Computed values

Calculations on Cd3MnSe4 (P-43m, no. 215) with r²SCAN+rVV10 yield a density of 5.35 g/cm3, a ΔE vs. competing phases of 12 meV per atom and an E_coh of 3.05 eV atom⁻¹.

Calculations on BaTlSn4 (P6/mmm, no. 191) with DFT-r2SCAN yield a hyperbolic window width ΔE of 0.00 eV, a chroma C* of 1, a L* colour parameter of 85, a red–green coordinate a* of 0.00, a colour coordinate b* of -1 and a minimum plasma energy over polarizations of 3.85 eV.

With DFT-r2SCAN, we obtain for CsLi4Au (I4/mcm, no. 140) a density of 3.20 g/cm3 and an E_coh of 1.91 eV atom⁻¹.

With HSEsol, we obtain for In6Ga6P9SbAs2 (Pm) a computed band-gap energy of 1.1 eV.

With r²SCAN+rVV10, we obtain for Tl2CuMnCl6 (Pbam, no. 55) a site magnetic moment (max.) of 4.22 Bohr magnetons, a net magnetization of 0.20 T, a magnitude of the spin polarisation P at the Fermi energy of 100 % and a min(E_non-FM) − E_FM of 30 meV per magnetic atom.

Calculations on a 2D sheet of MoWS4 (C2/m, no. 12) (1 layer) with PET-MAD-S 1.6+D3(BJ) (machine-learned potential) yield a cleaving energy of 0.5 J m⁻².

Calculations on WSi2As2P2 (R3m, no. 160) with DFT-HSE06 yield a computed band-gap energy of 0.5 eV.

Calculations on orthorhombic CsPbBr3 (Pnma) with r²SCAN+rVV10 yield a density of 4.92 g/cm3, a ΔE vs. competing phases of 14 meV per atom and an E_coh of 3.14 eV atom⁻¹. Measurements on it find a density of 4.86 g/cm³ (orthorhombic).

Calculations on galena (PbS) (Fm-3m) (+3.6% biaxial strain in the (001) plane) with DFT-PBEsol yield a V/N of 27 Å³/atom. As measured, unstrained PbS (Fm-3m) has a volume of 26.15 Å³/atom (diffraction).

Calculations on Sr3NbSb3O (Pnma, no. 62) with the Wannier-Mott model (on r²SCAN's masses and permittivity) yield a Wannier-Mott exciton binding energy of 0.062 eV and an a_exc (Wannier-Mott) of 13.7 angstrom.

Calculations on Zr2MoAl3 (P63/mmc) with DFT-r2SCAN yield a site magnetic moment (max.) of 0.20 Bohr magnetons, a net magnetization of 0.09 T, a magnitude of the spin polarisation P at the Fermi energy of 6 % and a min(E_non-FM) − E_FM of 14 meV per magnetic atom.

Calculations on YNi4B (P6/mmm, no. 191) with DFT-PBE yield a density of 7.41 g/cm3, a ΔE vs. competing phases of -36 meV per atom, an E_coh of 5.40 eV atom⁻¹ and a density of states at the Fermi level of 0.41 per eV per atom.

With DFT-r2SCAN, we obtain for LaTcSi (P4/nmm, no. 129) a ρ_ph(300 K) along the best-conducting direction (r2SCAN) of 68.66 μΩ-cm, a ratio of the largest to the smallest principal resistivity calculated with r2SCAN of 1.33, an electrical resistivity due to phonon scattering at 77 K, calculated with Ziman's formula and the r2SCAN functional of 14.06 μΩ-cm, a phonon-limited temperature coefficient of resistivity α (r2SCAN, 300 K) of 0.36 % per K, an electron transport lifetime τ_tr at 300 K (Drude model, r2SCAN) of 10.3 fs and an intraband plasma energy at the r2SCAN level of 2.52 eV.

With PET-OMat-S (machine-learned potential), we obtain for In3P2As (I-4m2, no. 119) a softest optical mode frequency at q = 0 (negative if unstable) of 55.35 cm-1, a mean phonon thermal conductivity κ_ph at a temperature of 300 K of 31.80 W/(m·K), an in-plane (⊥ c) lattice thermal conductivity at 300 K of 34.35 W/(m·K) and a directionally averaged lattice thermal conductivity at 300 K without isotope scattering of 31.89 W/(m·K).

With DFT-HSE06, we obtain for CdGa2HfN4 (P3m1) a net magnetization of 0.0 μ_B/atom.

With DFT-PBE, we obtain for zinc-blende SiGe (F-43m) (+0.5% biaxial strain in the (001) plane) a m_h* (harmonic average over directions) of 0.144 m0.

With r²SCAN+rVV10, we obtain for Ba2Pb (I4/mmm) a density of 5.96 g/cm3, a ΔE vs. competing phases of 153 meV per atom, an E_coh of 3.11 eV atom⁻¹ and a density of states at the Fermi level of 0.75 per eV per atom.

With r²SCAN+rVV10, we obtain for Tl5Cu3Br9 (Cm) a V/N of 29 Å³/atom.

Calculations on CaPd2As2 (I4/mmm, no. 139) with anisotropic Eliashberg theory in PBEsol yield an anisotropic Eliashberg T_c of 1.3 K. Measurements on CaPd2As2 (I4/mmm) find a superconducting temperature of 1.27 K (ThCr2Si2 type, collapsed tetragonal).

With PET-OMAD-S (machine-learned potential), we obtain for Sr3CaTe4 (Pm-3m, no. 221) a V/N of 35 Å³/atom.

Calculations on zinc-blende ZnS (+1.5% biaxial strain in the (001) plane) with PET-OMat-S (machine-learned potential) yield a mean phonon thermal conductivity κ_ph at a temperature of 300 K of 29.40 W/(m·K), an in-plane (⊥ c) lattice thermal conductivity at 300 K of 28.87 W/(m·K), a c-axis κ_lat at 300 K of 30.47 W/(m·K) and a directionally averaged lattice thermal conductivity at 300 K without isotope scattering of 31.77 W/(m·K). When unstrained ZnS (F-43m) is measured, the thermal conductivity is 27 W/(m K) (300 K). When unstrained ZnS (zincblende, F-43m) is measured, the thermal conductivity is 26.4 W/(m K) (273 K, natural mineral).

Calculations on BeBO3 (P2/c, no. 13) with DFT-PBE yield a site magnetic moment (max.) of 0.69 Bohr magnetons, a net magnetization of 0.25 T and a magnitude of the spin polarisation P at the Fermi energy of 99 %.

Calculations on SrCaSi4 (I-4m2, no. 119) with DFT-r2SCAN yield a density of 3.07 g/cm3, a ΔE vs. competing phases of 24 meV per atom, an E_coh of 4.16 eV atom⁻¹ and a density of states at the Fermi level of 0.27 per eV per atom. In the lab, SrCaSi4 (P-3m1) shows a density of 2.93 g/cm³ (directly measured density).

With PET-MAD-S 1.6 (machine-learned potential), we obtain for NbMo2 (I4/mmm) an elastic stiffness constant C44 of 64.94 GPa, a Poisson's ratio from the Hill-averaged bulk and shear moduli of 0.298, a longitudinal sound velocity v_l (polycrystalline) of 5.319 km s⁻¹, a polycrystalline shear wave velocity of 2.851 km s⁻¹ and a Debye temperature from elastic constants of 372.6 K.